Compound & Symmetry & Case & Method & Remark & Result & expt. \\
\hline
ZrTe (zirconium telluride) & P4/nmm, tetragonal & - & r2SCAN+rVV10 & - & states at the Fermi level 0.37 per eV per atom & - \\
NiAl31Bi16P16 & C2 & - & r2SCAN+rVV10 & the magnetic order is undecided & largest atomic moment 0.87 μB; magnetisation 0.01 T; lead of parallel spins over the best other order 0.0 meV per magnetic atom & - \\
intermetallic NbRu$_{2}$ & P6$_{3}$/mmc, hexagonal & - & DFT-r2SCAN & - & density 10.91 g/cm³; energy above competing phases 105 meV/atom; cohesive energy 6.50 eV/atom; states at Fermi level 0.86 per eV per atom & - \\
Ag$_{2}$CuFeF$_{7}$ (silver copper iron fluoride) & C2/c, monoclinic & - & r2SCAN+U & - & mean on site force constant (Ag) 52 N/m; mean on site force constant (Cu) 224 N/m; mean on site force constant (Fe) 333 N/m; mean on site force constant (F) 105 N/m & - \\
intermetallic Ba$_{2}$Ag$_{3}$SnBi$_{4}$ & P$\bar{4}$m2, tetragonal & - & r2SCAN+rVV10 & - & colour CIELAB (L*) 78; colour CIELAB (a*) -3; colour CIELAB (b*) 3; colour CIELAB (C*) 4 & - \\
PbHg$_{4}$S$_{2}$Se$_{3}$ & Imm2, orthorhombic & - & DFT-r2SCAN & doubtful: the gap is so narrow that the bands may be inverted & hole mass (harmonic mean over directions) 0.128 m_e & - \\
BaCaNi$_{3}$Ge$_{2}$ (barium calcium nickel germanide) & Pmma, orthorhombic & - & DFT-r2SCAN & - & formation energy -0.45 eV/atom & - \\
intermetallic AuCu & Pm$\bar{3}$m, cubic & - & DFT-PBEsol & - & volume 14.2 Å³/atom & AuCu (P4/mmm): volume = 14.39 Å³/atom (diffraction) \\
intermetallic La$_{3}$Pt$_{4}$Sn$_{4}$ & Immm, orthorhombic & - & DFT-r2SCAN & - & unscreened plasma energy of free electrons 3.50 eV; least unscreened plasma energy over polarisations 2.63 eV; lowest plasmon 11.56 eV; sunlight absorbed by an opaque piece 49 %; daylight through a 10 nm film 40 %; width of hyperbolic range 0.00 eV & - \\
CaCrNpO$_{6}$ (calcium chromium neptunium oxide) & P$\bar{3}$1c, trigonal & - & r2SCAN+U & - & quadrupole coupling size (Cr) 0.112 MHz; highest NQR line (Cr) 0.056 MHz; field gradient Vzz (O) -3.65 ×10²¹ V/m²; field gradient's asymmetry (O) 0.86; quadrupole coupling size (O) 2.26 MHz; highest NQR line (O) 0.611 MHz & - \\
CaRh$_{4}$Si$_{2}$ (calcium rhodium silicide) & P4$_{2}$/mnm, tetragonal & - & DFT-r2SCAN & - & resistivity times mean free path along worst axis 22.4 ×10⁻¹⁶ Ω m² & - \\
NpOAt & P4/nmm, tetragonal & - & r2SCAN+rVV10 & - & energy above hull 0.0 meV/atom; density 9.81 g/cm³; formation energy with spin-orbit coupling -2.423 eV/atom & - \\
Ga$_{2}$S$_{2}$Te & R$\bar{3}$m, rhombohedral & -3% biaxial strain in the (0001) plane, other dimensions held & r2SCAN+D3(BJ) & - & density of states within about 0.2 eV of the Fermi level 0.216 states/eV per atom; energy relative to the unstrained cell 23.38 meV/atom; mean in-plane stress, positive in tension -6.079 GPa & - \\
Mg$_{3}$SnTe$_{4}$ (magnesium tin telluride) & I$\bar{4}$2m, tetragonal & - & r2SCAN+rVV10 shifted to the HSE06 gap & - & refractive index at long wavelengths 2.60; electronic permittivity 6.74; refractive index at 589 nm 3.50; birefringence at long wavelengths 0.073; birefringence at 589 nm 0.581; onset of direct absorption at 1 per μm 2.10 eV & - \\
Mn$_{2}$Co$_{2}$RhIrAl$_{2}$ & P$\bar{4}$m2, tetragonal & - & DFT-r2SCAN & - & magnetic moment 1.05 μB/atom & - \\
Mn$_{2}$NbV$_{3}$(PO$_{4}$)$_{6}$ & P1, triclinic & - & DFT-HSE06 & - & sizes of the largest moments within atomic spheres (Mn) 4.34 μB; sizes of the largest moments within atomic spheres (V) 1.53 μB & - \\